When rhombohedral Ni2FeTaO6 (space group R3, #146) is calculated with derived from a Pourbaix diagram (r2SCAN+U, with tabulated energies of ions and oxides), the highest energy above the Pourbaix hull per Ni atom at pH 14 for potentials from 0.6 to 1.5 V is 0.47 eV.